First-principles data

triclinic C₇H₁₁NO₄S (space group #2); r2SCAN+rVV10; volume 8.8 Å³ per atom; vs experiment: volume = 9.32 Å³/atom (296 K, diffraction)
tetragonal N₅Nb₄ (space group #87); r²SCAN; volume 11.2 Å³ per atom; vs experiment: volume = 11.28 Å³/atom (diffraction)